Calculated properties

## CsGeI3 (space group R3m)
GGA-PBE results
lattice constant a: 8.513 Å
lattice constant c: 10.940 Å
lab value: a = 8.358, c = 10.61 Å (293 K, diffraction)

## As3Be2PSn2 (space group C2), (001) biaxial strain, ε = +3%
r²SCAN results
lowest optical phonon at the zone centre (negative if imaginary): 89.90 cm⁻¹

## NiSiF6 (space group R-3)
GW (G₀W₀@r2SCAN) results
calculated least direct gap: 8.91 eV
calculated band gap with spin-orbit coupling: 8.87 eV
distance between the two spins' valence tops: 0.96 eV
distance between the two spins' conduction bottoms: 0.59 eV
quasiparticle weight at valence top: 0.77
quasiparticle weight at conduction bottom: 0.76

## AgSe2Tl (space group P-31m), at the HSE06 geometry
HSE06 with spin-orbit coupling results
calculated band gap: 0.0 eV
lab value: AgSe2Tl (phase not stated): band gap = 0.72 eV

## Ga5Mn2Sc (space group P4/mmm), double counting: fixed, bands: pbesol, kelvin: 600
PBEsol+DMFT at 600 K with a fixed double counting results
magnetic ions' share of the states at the poorer edge of the gap by DMFT, taken as 0 if there is no gap or a wide band sets it: 0.00 %
mean lasting moment of the Mn atoms by DMFT: 2.95 μB

## Al12CoPt3 (space group P4/mmm), under biaxial strain of -2.25% in the (001) plane, other dimensions fixed
GGA-PBEsol results
calculated band gap: 0.0 eV

## Nb2BN (space group Cmcm)
GGA-PBEsol results
shear modulus: 190 GPa
Young's modulus: 472 GPa

## Co3InSnS2 (space group R-3m), interstitial H
r2SCAN with HSE06 band edges results
unpaired electrons (charge +1): 0.00
unpaired electrons (charge 0): 1

## O6RhSbTe (space group P31c)
r2SCAN+rVV10 results
volume: 12 Å³/atom

## Cl8Li2SnTh (space group P-1)
r2SCAN+rVV10 shifted to the HSE06 gap results
refractive index at long wavelengths: 1.84
electronic permittivity: 3.39
refractive index at 589 nm: 1.89
birefringence at long wavelengths: 0.101
birefringence at 589 nm: 0.117
Abbe number: 24

## TbInS2 (space group R-3m)
MACE-MPA-0 (machine-learned potential) results
energy of formation: -1.4 eV/atom

## K15Al17Se32 (space group P1)
r²SCAN results
net moment: 0.0 μB/atom